According to GW (G₀W₀@r2SCAN), orthorhombic Y$_{3}$O$_{4}$Cl (Cmcm, no. 63) has a computed E$_{g}$^dir of 6.36 eV, a quasiparticle weight at the valence band maximum of 0.77, a quasiparticle renormalization factor Z at the CBM of 0.85, a computed band gap in the presence of spin-orbit coupling of 6.36 eV and a computed minimum direct band gap with spin-orbit coupling of 6.36 eV. According to r²SCAN, tau-boride Ni$_{21}$Sn$_{2}$B$_{6}$ has a mass density of 8.84 g/cc, an energy relative to competing phases of -24 meV/atom, a cohesive energy of the solid of 5.14 eV per atom and a DOS at the Fermi level of 0.55 per eV per atom. According to GW (G₀W₀@r2SCAN), tetragonal GeTe$_{2}$ (I$\bar{4}$2d, no. 122) has a computed E$_{g}$^dir of 1.72 eV, a quasiparticle weight at the valence band maximum of 0.75, a quasiparticle renormalization factor Z at the CBM of 0.77, a computed band gap in the presence of spin-orbit coupling of 0.80 eV and a computed minimum direct band gap with spin-orbit coupling of 1.45 eV. In experiments on GeTe2 (phase not stated), the optical gap is 0.81 eV (film, annealed at 120 °C, partly crystallised, Tauc plot). At the r2SCAN+rVV10 level, monoclinic Rb$_{2}$CaCe$_{2}$S$_{6}$ (C2/m, no. 12) shows an atomic volume of 30.3 Å³ per atom. At the r²SCAN level, trigonal SrMg$_{2}$InSn$_{2}$ (P$\bar{3}$m1, no. 164) shows a n(Sn 5p) per atom summed over filled states of 3.7 and a normalized first moment of the occupied Sn 5p projected density of states about E$_{F}$ of -1.85 eV. According to HSE06, the rock-salt NaBr (2 1 0) surface (Fm$\bar{3}$m, no. 225) (top layer half a layer of NaBr, then NaBr, from the bulk band edges) has a surface ionisation energy of 7.10 eV. According to HSE06, orthorhombic HoFeO$_{3}$ (remark: 4f levels left out) has a computed E$_{g}$^dir of 3.65 eV. Experimentally, it has a band gap of 2.07 eV (orthorhombic GdFeO3-type perovskite, powder, 300 K, UV-Vis-NIR absorption). According to r²SCAN, monoclinic Sc$_{8}$Cu$_{2}$In (C2/m, no. 12) has an abs(C$_{Q}$) for In of 61.5 MHz and a frequency of the uppermost In NQR line of 10.0 MHz. At the LDA level, vacancy-ordered double perovskite Rb$_{2}$TiCl$_{6}$ shows a computed lowest direct bandgap of 1.970 eV. At the r2SCAN with spin–orbit coupling level, free holes in cubic pyrochlore Y$_{2}$Ge$_{2}$O$_{7}$ shows a Seebeck coefficient S at T = 600 K and doping concentration 1e+18 cm⁻³ of 826 μV K⁻¹, a Seebeck coefficient S at T = 600 K and doping concentration 1e+19 cm⁻³ of 628 μV K⁻¹, a Seebeck coefficient S at T = 600 K and doping concentration 1e+20 cm⁻³ of 429 μV K⁻¹ and a Seebeck coefficient S at T = 600 K and doping concentration 1e+21 cm⁻³ of 230 μV K⁻¹. According to EAM (force field), tetragonal CoPt$_{5}$Cu$_{4}$ (P4/mmm, no. 123) has a G$_{H}$ of 55.06 GPa, an E$_{Hill}$ of 151.4 GPa, an elastic stiffness c11 of 293.2 GPa, an elastic stiffness c12 of 139.1 GPa, an elastic stiffness c13 of 181.8 GPa and an elastic stiffness c33 of 223.7 GPa. At the PBEsol+U level, tetragonal Mg$_{2}$ZnHgS$_{4}$ (P$\bar{4}$2m, no. 111) shows an atomic volume of 22.0 Å³ per atom. According to r²SCAN, orthorhombic CaTaO$_{2}$N (Pmc2$_{1}$, no. 26) (remark: signs depend on the cell's orientation) has a second harmonic generation (SHG) coefficient d$_{33}$ of -26.2 pm/V, a second harmonic generation (SHG) coefficient d$_{32}$ of -4.02 pm/V and a second harmonic generation (SHG) coefficient d$_{31}$ of -3.56 pm/V. At the HSE06 level, cotunnite-type PbBr$_{2}$ (Pnma, no. 62) (on the r2SCAN+rVV10 structure) shows a computed band gap of 4.06 eV. In the lab, it shows a band gap of 4.1 eV (8 K, two-photon excitation spectroscopy). At the r2SCAN+U level, Cs3NpCl6 (C2/m) shows a valence band edge splitting ΔE$_{v}$ between spin channels of 2.41 eV and an onset of opposite-spin states above the bottom of the conduction band of 0.44 eV. At the r2SCAN+rVV10 level, bcc Cr(100)/antiferroelectric PbZrO$_{3}$(001) (remark: this method failed a lab check: work of separation) shows a work of separation per unit area of 2.47 J/m^2. At the r²SCAN level, monoclinic Fe$_{4}$RhPd$_{5}$ (C2/m, no. 12) shows a n(Fe 3d) per atom summed over filled states of 6.5, a normalized first moment of the occupied Fe 3d projected density of states about E$_{F}$ of -3.54 eV, a n(Rh 4d) per atom summed over filled states of 8.4, a normalized first moment of the occupied Rh 4d projected density of states about E$_{F}$ of -2.59 eV, a n(Pd 4d) per atom summed over filled states of 9.3 and a normalized first moment of the occupied Pd 4d projected density of states about E$_{F}$ of -3.36 eV. According to GGA-PBEsol, hexagonal Hf$_{2}$GaC (P6$_{3}$/mmc, no. 194) (remark: without LO-TO splitting) has a top zone-centre optical mode of 611 cm^-1. At the r2SCAN+rVV10 level, BaB2Se4 (Cccm) shows a band gap pressure coefficient of -59.0 meV/GPa, a computed band gap volume deformation potential of 2.20 eV, a computed slope of the minimum direct gap vs. ln(V/V$_{0}$) of 1.97 eV and a bulk modulus under hydrostatic loading of 37.3 GPa. According to r2SCAN+DMFT at 600 K with a fixed double counting, MnZn2As2 (P42/nmc) has a percentage of magnetic-ion-derived states at the poorer edge of the DMFT gap E$_{g}$, reported as 0 if E$_{g}$ is zero or set by a wide band of 0.00 % and an average long-lived magnetic moment of the Mn atoms from DMFT of 4.03 μ_B. At the r2SCAN+rVV10 shifted to the HSE06 gap level, C3H7O2N (P-1) shows a direct absorption edge (α = 1 μm⁻¹) of 7.57 eV, a computed absorption onset energy minus bandgap of 0.06 eV, a direct absorption edge (α = 10 μm⁻¹) of 7.66 eV, a direct absorption coefficient at 589 nm of 0.00 per μm and an ideal solar cell efficiency for a 0.5 μm thick absorber with direct absorption only of 0.0 %. At the r2SCAN and HSE06 level, trigonal SrTiIrO$_{6}$ (P312, no. 149) (remark: signs depend on the cell's orientation) shows a piezoelectric charge coefficient d14 of 1.4 pC/N and a piezoelectric charge coefficient d22 of 5.4 pC/N. At the r²SCAN level, tetragonal LaPd$_{12}$Bi$_{3}$ (P4/mmm, no. 123) shows an absorption cross section per unit volume of a small sphere in water from 400 to 700 nm of 14 μm²/μm³ and an absorption cross section per unit volume of a small sphere in water from 700 to 1350 nm of 4.4 μm²/μm³. According to the RPA on formation and cohesion (on r2SCAN's orbitals), C6H14N4 (C2/c) has a cohesive energy in the random-phase approximation of 3.93 eV per atom and a RPA formation energy of -0.01 eV per atom. According to mTASK, a sheet of Tl2ZrBr6 (R-3) (3 layers) has a surface ionisation energy of 7.14 eV. According to r²SCAN, monoclinic Zr$_{6}$Ir$_{5}$Pd (P2/m, no. 10) has an ε$_{2}$^inter(3 eV) of 12 and an ε$_{2}$^inter(5 eV) of 13. According to r2SCAN+rVV10 and r2SCAN, monoclinic GeSi$_{2}$As$_{3}$ (C2/m, no. 12) has a mean LO phonon frequency ω$_{LO}$ of 34 meV. According to r²SCAN, Zr3Ru5Si2 (P4/mbm) has a Zr-4d N(E$_{F}$) per eV per Zr atom of 0.11, a Ru-4d N(E$_{F}$) per eV per Ru atom of 0.22 and a Si-3p N(E$_{F}$) per eV per Si atom of 0.080. At the r2SCAN+U level, monoclinic Li$_{3}$MnRuO$_{6}$ (C2, no. 5) shows a formation energy of -1.88 eV per atom. At the r²SCAN level, hexagonal K$_{2}$RhO$_{3}$ (P6$_{3}$/mcm, no. 193) shows a computed band gap of 0.37 eV. At the r2SCAN+U level, Sr2CoPdO6 (P-1) shows a ħω_p of 1.13 eV, a √⟨v_F²⟩ of 0.84 ×10⁵ m/s, a ρλ of 35.8 ×10⁻¹⁶ Ω m², a lowest plasma frequency ω$_{p}$ of 0.84 eV, a largest principal value of ω$_{p}$ of 1.36 eV and a figure of merit ρλ along the optimal transport axis of 26.3 ×10⁻¹⁶ Ω m². At the r²SCAN level, monoclinic MgCu$_{2}$Au$_{8}$ (C2/m, no. 12) shows an absorption cross section per unit volume of a small sphere in water from 400 to 700 nm of 30 μm²/μm³ and an absorption cross section per unit volume of a small sphere in water from 700 to 1350 nm of 1.6 μm²/μm³.